First-principles data

- calcium hydride (CaH2) [Fm-3m], -0.5% (001) biaxial strain: PET-MAD-S 1.6 (machine-learned potential) energy relative to the unstrained cell 0.222 meV/atom, mean in-plane stress, positive in tension -0.515 GPa
- ordered AlAs0.5P0.5 [P-4m2], interstitial arsenic (As(i)): HSE06 (remark: further charges may be stable) transition level above valence band (+3/+1) 0.21 eV, transition level below conduction band (+3/+1) 1.71 eV
- Rb2MnZr3O2F12 [Imm2], (010) surface plane: r2SCAN+U+rVV10 surface energy 0.58 J/m2
- intermetallic Fe4Pd5Pt [P4/mmm]: r2SCAN mean interband ε2 from 800 to 2500 nm 34
- Cu2Sb [Fm-3m]: LDA formation energy 0.17 eV/atom; vs experimental value: Cu2Sb (P4/nmm): formation enthalpy = -12 kJ/mol, or -0.04 eV/atom (thermochemical compilation)
- copper zinc oxide (Cu2ZnO4) [I4_1/a]: r2SCAN isochoric specific heat at 298 K 0.518 J/(g K)
- intermetallic Y2IrPt3Al4 [P-4m2]: r2SCAN states at the Fermi level per eV per atom of its element (Y 4d) 1.02, states at the Fermi level per eV per atom of its element (Ir 5d) 0.30, states at the Fermi level per eV per atom of its element (Pt 5d) 0.27, states at the Fermi level per eV per atom of its element (Al 3p) 0.59
- Hf4Sn2Bi5Sb [Fmm2]: r2SCAN density 11.48 g/cm³, mean distance to the nearest neighbour 3.046 Å, lattice constant a 8.340 Å, lattice constant b 8.342 Å, lattice constant c 17.61 Å, mean distance from Sb to its 5 nearest neighbours 3.110 Å
- Y2Ti2O5Se2 [I4/mmm]: r2SCAN+SOC (remark: The undoped crystal's own electrons and holes change the coefficient by 10 μV/K or more up to 10¹⁹ per cm³ at 600 K and up to 10²⁰ at 900 K, and the second set's often at heavier doping and lower temperature too. Those values, of which some even have their sign reversed, hang on the gap, and on giving electrons and holes the same relaxation time. r2SCAN usually makes a gap too narrow. HSE06 gives these bands a gap of 1.13 eV) undoped conductivity over relaxation time (300 K) 0.0012 ×10¹⁸ per Ω m s, undoped conductivity over relaxation time (600 K) 0.13 ×10¹⁸ per Ω m s, undoped conductivity over relaxation time (900 K) 0.79 ×10¹⁸ per Ω m s
- rubidium copper fluoride (Rb6CuF12) [R-3]: r2SCAN shifted to the HSE06 gap onset of direct absorption at 10 per μm 4.97 eV, direct absorption at 589 nm 0.00 per μm
- Sn2GeF8 [C2/m], holes in the valence band: r2SCAN+SOC Seebeck coefficient at 900 K (doping 1e+18 per cm³) 806 μV/K, Seebeck coefficient at 900 K (doping 1e+19 per cm³) 608 μV/K, Seebeck coefficient at 900 K (doping 1e+20 per cm³) 409 μV/K, Seebeck coefficient at 900 K (doping 1e+21 per cm³) 207 μV/K
- Mg2CdSeS2 [Cmc21], N on S's site: r2SCAN+rVV10 with HSE06 band edges zero phonon line (electron capture at charge 0) 2.57 eV, relaxation energy (electron capture at charge 0) 0.50 eV, mean phonon energy (electron capture at charge 0) 37 meV, lower bound on the Huang Rhys factor (electron capture at charge 0) 13.6, classical barrier to nonradiative capture (electron capture at charge 0) 2.10 eV, emission peak if radiative (electron capture at charge 0) 2.06 eV